DFT results

AgBr3LiRb in P21/m, no. 11 was studied in r2SCAN+rVV10, where its energy above the convex hull equals 30 meV per atom, its cohesive energy per atom equals 3.04 eV/atom and its volumetric mass density equals 4.26 g cm⁻³.

CuGaCl4 in I-4 was studied in vdW-DF (remark: doubtful: it relaxed to a cell whose proportions differ from the given one's by over 8%), where its GH equals 6.62 GPa, its Young's modulus E in the Hill approximation equals 17.01 GPa, its C11 equals 17.56 GPa, its C12 equals 7.94 GPa and its C13 equals 12.02 GPa.

P-type conduction in BaO8TiV2 in P-3m1, no. 164 was studied in HSE06 + spin-orbit coupling, where its thermopower S with 1e+18 carriers/cm³ at 600 K equals 696 μV/K, its thermopower S with 1e+19 carriers/cm³ at 600 K equals 498 μV/K, its thermopower S with 1e+20 carriers/cm³ at 600 K equals 301 μV/K and its thermopower S with 1e+21 carriers/cm³ at 600 K equals 121 μV/K.

Ba10Bi9O30Y in P-1, no. 2 was studied in r²SCAN, where its bandgap (r2SCAN, SOC not included) equals 0.70 eV.

Y3AgGa12 in P4/mmm was studied in r²SCAN, where its number of electrons in occupied 4p states per Ga atom equals 1.9 and its occupied Ga 4p band centre relative to EF equals -3.52 eV.

A vacancy on the potassium sublattice in K6O7Si2 in P21/c, no. 14 (site multiplicity 4, Wyckoff letter e, coordinates 0.47 0.15 0.09) was studied in r2SCAN with HSE06 band edges (remark: further charges may be stable), where its emission FWHM at 300 K for electron capture in charge state 0 equals 0.73 eV.

Within r2SCAN+SOC, BAs in Fm-3m (remark: doubtful: it includes the strain energy of another functional's geometry) is found to have an energy relative to zinc blende of 1032 meV per atom.

the MnPt(110)/InSbS3(001) interface was studied in r2SCAN+rVV10 (remark: this method failed a lab check: work of separation), where its separation work equals 1.60 J/m².

A native nitrogen interstitial in Al7GaN8 in Cm, no. 8 was studied in r2SCAN with HSE06 band edges, where its no. of unpaired electrons for defect charge +2 equals 1, its no. of unpaired electrons for defect charge +1 equals 2, its no. of unpaired electrons for defect charge 0 equals 1, its no. of unpaired electrons for defect charge -1 equals 0.00 and its no. of unpaired electrons for defect charge -3 equals 0.00.

Mn on Hf's site in Li2HfO3 in C2/c was studied in r2SCAN with HSE06 band edges (remark: further charges may be stable), where its emission linewidth at 300 K for hole capture by the -1 charge state equals 0.75 eV.

MgO4PtZn in P4122, no. 91 was studied in r²SCAN, where its volumetric mass density equals 7.54 g cm⁻³, its E_compound − E_competing phases equals -34 meV per atom and its cohesive energy per atom equals 4.54 eV/atom.

Within SevenNet-0 (machine-learned potential), C2CsCu in P4/mmm, no. 123 (remark: without LO-TO splitting) is found to have a highest Γ-point phonon frequency of 1908 1/cm. In experiments on C2CsCu (P42/mmc), the highest zone-centre phonon is 1945 cm⁻¹ (powder, Raman).